Measurements on Lu2V2O7 (Fd-3m) find a net moment of 0.176 μB/atom (at 5 K, by magnetisation measurements, on a polycrystal). We ran HSE06 on pyrochlore Lu2V2O7 (pressurized to 4 GPa) and found that its net magnetic moment μ is 0.18 Bohr magnetons per atom.